Computed values

* SnTe3O8 (space group Ia-3), O vacancy, site 16c at 0.17 0.17 0.17: r²SCAN with HSE06 band edges (remark: further charges may be stable) zero phonon line (hole capture at charge 0) 2.38 eV, relaxation energy (hole capture at charge 0) 1.14 eV, mean phonon energy (hole capture at charge 0) 43 meV, lower bound on the Huang Rhys factor (hole capture at charge 0) 26.6, classical barrier to nonradiative capture (hole capture at charge 0) 0.34 eV, emission peak if radiative (hole capture at charge 0) 1.24 eV
* Pr5Os2Ag (space group I4/mcm): DFT (r2SCAN) (remark: 4f levels left out) calculated band gap 0.00 eV
* Ca3LaGaSb4 (space group No. 29): DFT (r2SCAN) magnetic moment 0.00 μB per atom
* RaAc2PtO5 (space group No. 127): DFT (r2SCAN) hole mass (in the ab plane) 5.0 m_e, hole mass (along c) 1.4 m_e
* RbAg2FeV2O8 (space group No. 147): r²SCAN+U largest spin moment within a sphere 4.03 μB; vs experimental value: ordered moment = 3.3 μB (for Fe, 1.5 K, neutron powder diffraction)
* Cs2Li2TiO4 (space group No. 2): hybrid DFT (HSE06) formation energy -2.29 eV per atom
* Sr2NbO4 (space group I4/mmm), at 10 GPa: hybrid DFT (HSE06) density of states within about 0.2 eV of the Fermi level 0.266 states/eV per atom
* Cu3GeSe3S (space group No. 8): DFT (r2SCAN) reflectance (450 nm) 23 %, reflectance (550 nm) 23 %, reflectance (633 nm) 26 %, reflectance (650 nm) 26 %